crystal & symmetry & case & observed & functional & remark & result \\
\hline
manganese niobium vanadium oxide (Mn2NbV3O12) & #6 & - & - & r2SCAN+U & - & energy above hull 22 meV/atom; density 4.34 g/cm³ \\
TiSi2-type Al2Ru & - & biaxially strained by -3% in the (001) plane & - & DFT-LDA & - & lowest optical phonon at the zone centre (negative if imaginary) 142.9 cm⁻¹ \\
HfZrO4 (HZO) & #7 & Ti substitutional on Hf neighboring an Al substitutional on Zr, alloy with ordered site occupancy & - & HSE06 hybrid DFT & shallow levels aren't counted & lowest stable charge -3 e \\
Hg3Cd3S4Se2 & #156 & - & - & r2SCAN meta-GGA & without LO-TO splitting & top optical phonon 284 cm⁻¹ \\
Mg4RhSn2 intermetallic & #65 & - & - & r2SCAN meta-GGA & - & field gradient Vzz (Rh) 1.32 ×10²¹ V/m²; field gradient's asymmetry (Rh) 0.11; field gradient Vzz (Sn) 2.88 ×10²¹ V/m²; field gradient's asymmetry (Sn) 0.94 \\
iron neptunium bromide (FeNpBr6) & #162 & - & - & r2SCAN+U+rVV10 shifted to the HSE06 gap & - & refractive index at 589 nm (across c) 2.00; refractive index at 589 nm (along c) 2.20 \\
purple plague (AuAl2) & - & - & volume 18.00 Å³/atom (diffraction) & AM05 & - & volume 18.0 Å³ per atom \\
Mn2MgSr2As2O2(106) surface & #139 & - & - & r2SCAN meta-GGA & may be polar & surface energy 1.26 J/m² \\